Task: estimate the r2SCAN+rVV10 with HSE06 band edges result for ZnCl2(010) grown on KCl(100).
Answer: valence band offset Ev(film) − Ev(substrate) 0.693 eV and conduction band offset Ec(film) − Ec(substrate) -0.334 eV

Task: estimate the r2SCAN+U result for Cu3CrP4O16 [Pm, no. 6].
Answer: convex hull distance ΔE_hull 127 meV per atom and mass per unit volume 3.64 g/cm3

Task: estimate the DFT (r2SCAN) result for BaPdPtSn [R3m].
Answer: stiffness coefficient c11 134 GPa, stiffness coefficient c12 64.7 GPa, stiffness coefficient c13 33.0 GPa, stiffness coefficient c33 86.4 GPa, stiffness coefficient c44 15.2 GPa and stiffness coefficient c14 -2.3 GPa

In the lab, Cu (Fm-3m) shows a volume of 11.79 Å³/atom (293 K, diffraction).
Q: What does OFR2 give for 9R Cu?
A: The mean atomic volume is 11.3 Å³ per atom.